Compound  Symmetry  Case  Functional  Remark  Result  measured
half-Heusler YNiBi  F-43m  -  r2SCAN  -  maximum longitudinal piezoelectric coefficient e<sub>33</sub>* 0.27 C/m2; longitudinal piezoelectric d constant maximised over direction 2.9 pC/N; maximum shear piezoelectric charge constant 5.1 pC/N; magnitude of the hydrostatic piezoelectric coefficient d<sub>h</sub> 0.0 pC/N; longitudinal piezoelectric g constant maximised over direction 14.6 mV m/N; maximum piezoelectric coupling k² for the thickness mode 0.2 %  -
Sr<sub>4</sub>Zr<sub>3</sub>O<sub>10</sub>  I4/mmm  holes  r2SCAN with spin–orbit coupling  -  Seebeck coefficient at 300 K and a carrier concentration of 1e+18 cm⁻³ 642 uV/K; Seebeck coefficient at 300 K and a carrier concentration of 1e+19 cm⁻³ 445 uV/K; Seebeck coefficient at 300 K and a carrier concentration of 1e+20 cm⁻³ 261 uV/K; Seebeck coefficient at 300 K and a carrier concentration of 1e+21 cm⁻³ 131 uV/K  -
RhPt<sub>2</sub>Zn<sub>4</sub>  I4/mmm  -  r2SCAN  -  N_4d(E<sub>F</sub>) of Rh in states/(eV·Rh atom) 0.21; N_5d(E<sub>F</sub>) of Pt in states/(eV·Pt atom) 0.20; N_3d(E<sub>F</sub>) of Zn in states/(eV·Zn atom) 0.009  -
BaMn<sub>3</sub>(PO<sub>4</sub>)<sub>3</sub>  Imma  -  r2SCAN  -  net magnetization 0.00 μB per atom  -
KCdNpCl<sub>6</sub>  P-31c  -  HSE06  -  calculated smallest direct band-gap energy E<sub>g</sub>,dir 3.41 eV  -
Y<sub>3</sub>RhPt<sub>2</sub>Zn<sub>3</sub>  P-62m  -  r2SCAN  -  (ρλ)_max (worst transport axis) 22.7 ×10⁻¹⁶ Ω m²  -
Co2RhPd  P4/mmm  -  r2SCAN  -  number of 3d electrons per cobalt atom in filled states 7.6; mean energy of the filled cobalt 3d states measured from the Fermi level -2.94 eV; number of 4d electrons per rhodium atom in filled states 8.3; mean energy of the filled rhodium 4d states measured from the Fermi level -3.02 eV; number of 4d electrons per palladium atom in filled states 9.3; mean energy of the filled palladium 4d states measured from the Fermi level -3.40 eV  -
Lu<sub>2</sub>Si<sub>2</sub>O<sub>7</sub>  P4<sub>3</sub>2<sub>1</sub>2  -  r2SCAN  -  formation energy per atom -3.48 eV per atom  -
Fe<sub>5</sub>NiB<sub>2</sub>  Amm2  -  r2SCAN  -  mass density 7.51 g cm⁻³; cohesive energy per atom 5.19 eV per atom; DOS at E<sub>F</sub> 0.679 per eV per atom  -
Pt<sub>2</sub>Ge/InAs(001) stack  -  -  r2SCAN with HSE06 band edges  this method failed a lab check: a barrier's change between two contacts on one III–V crystal; this method failed a lab check: a barrier's change between two nitrides or other such compounds on Si or Ge  electron Schottky barrier -0.367 eV; hole Schottky barrier 0.616 eV  -
BaCoP<sub>2</sub>O<sub>7</sub>  P2<sub>1</sub>/c  -  r2SCAN+U shifted to the HSE06 gap  -  refractive index at 11° from [001] at a wavelength of 589 nm 1.67; refractive index along the b axis at 589 nm 1.68; 589 nm refractive index along an indicatrix axis inclined at 12° to a 1.69  -
Rb<sub>2</sub>PtAs<sub>2</sub>  Cmcm  -  r2SCAN+rVV10  -  average Rb vibrational frequency ω<sub>av</sub> 73 cm^-1; average Pt vibrational frequency ω<sub>av</sub> 86 cm^-1; average As vibrational frequency ω<sub>av</sub> 150 cm^-1  -
ordered Hg<sub>0.4</sub>Zn<sub>0.6</sub>S<sub>0.6</sub>Te<sub>0.4</sub>  Cm  -  HSE06  -  volume 25.4 Å^3/atom  -
La<sub>6</sub>FeSn<sub>2</sub>S<sub>14</sub>  P3  -  r2SCAN  -  bulk modulus B 59 GPa  -
MgMnF6  R-3  at 600 K  r2SCAN+U  -  median free path of the heat carriers 12 nm; median heat-carrier speed 3.1 km/s; thermal-conductivity-weighted median phonon lifetime 3.3 ps  -
cubic perovskite BaTiO<sub>3</sub>  -  -  rigid-ion Morse (force field)  -  volume 12.8 Å^3/atom  volume 12.89 Å³/atom (diffraction)
InSnSe  I4/mmm  -  r2SCAN+rVV10  -  volume 25.9 Å^3/atom  -
HfTi2V  P4/mmm  -  r2SCAN  -  average QTAIM atomic volume of Hf 23.2 Å^3; average QTAIM atomic volume of Ti 14.6 Å^3; average QTAIM atomic volume of V 19.6 Å^3  -
CsPdCl<sub>3</sub>  Ibam  -  r2SCAN+rVV10  -  single-axis rms displacement u<sub>rms</sub> (Cs, 298 K) 0.180 Å; single-axis rms displacement u<sub>rms</sub> (Pd, 298 K) 0.167 Å; single-axis rms displacement u<sub>rms</sub> (Cl, 298 K) 0.204 Å  -
defect chalcopyrite CdGa<sub>2</sub>Se<sub>4</sub>  -  -  r2SCAN+rVV10  -  average Cd vibrational frequency ω<sub>av</sub> 101 cm^-1; average Ga vibrational frequency ω<sub>av</sub> 178 cm^-1; average Se vibrational frequency ω<sub>av</sub> 153 cm^-1  -
ordered In<sub>1.5</sub>Al<sub>0.5</sub>O<sub>3</sub>  R-3  -  r2SCAN  -  mean energy of the longitudinal polar phonons 75 meV  -
Cs<sub>4</sub>TlMn<sub>3</sub>Br<sub>12</sub>  Im-3m  -  r2SCAN+U+rVV10  -  maximum spin moment within an atomic sphere 4.43 μB  -
Ce3RhPt2InPb2  Amm2  -  r2SCAN  -  EFG V<sub>zz</sub> (Rh) 6.29 ×10²¹ V/m²  -
1L-MgBr<sub>2</sub>/1L-BiClTe  -  -  r2SCAN+rVV10  -  interlayer adhesion energy 9.45 meV/Å^2; interlayer spacing 3.70 Å; interface dipole potential step -0.0841 eV  -
Li<sub>3</sub>Pt<sub>2</sub>In<sub>3</sub>  R3m  -  r2SCAN  -  λ<sub>dip</sub> (reflectance) 440 nm; reflectivity at the bottom of the spectral dip 33 %  -
amorphous Si66Zn18Al16 oxide  -  -  r2SCAN+rVV10  a learned potential made the glass  ρ 2.81 g cm⁻³  -
Ce2O3  P-3m1  -  r2SCAN+U  -  calculated electronic band gap 1.33 eV  band gap 2.4 eV
ordered CdS<sub>0.2</sub>Se<sub>0.2</sub>Te<sub>0.6</sub>  R3m  +1.6% uniaxial strain along [0001]  r2SCAN  -  lowest Γ-point phonon frequency excluding acoustic modes (imaginary reported as negative) 21.45 cm^-1  -
TaCuGe<sub>2</sub>  P4/nmm  neutral germanium antisite on the copper site, 32-atom cell, from the pure elements  PBEsol  -  energy of formation 2.23 eV  -
C<sub>17</sub>H<sub>15</sub>BrO  C2  -  r2SCAN+rVV10  -  energy offset between the first and second valence bands 0.01 eV  -
Fe<sub>4</sub>Rh<sub>5</sub>In  P4/mmm  -  r2SCAN  -  N_3d(E<sub>F</sub>) of Fe in states/(eV·Fe atom) 0.85; N_4d(E<sub>F</sub>) of Rh in states/(eV·Rh atom) 0.24; N_5s(E<sub>F</sub>) of In in states/(eV·In atom) 0.014; N_5p(E<sub>F</sub>) of In in states/(eV·In atom) 0.18  -
SrZr<sub>3</sub>O<sub>4</sub>F<sub>6</sub>  Fm-3m  -  r2SCAN  -  m*<sub>DOS</sub> (electrons) 23 m_0; electron effective density of states (Nc) at 300 K 2.7e+21 cm^-3; energy separation to the next conduction band 0.02 eV; DOS effective mass m*<sub>DOS</sub> (holes) 27 m_0; valence band effective density of states N<sub>v</sub> at 300 K 3.5e+21 cm^-3; energy offset between the first and second valence bands 0.39 eV  -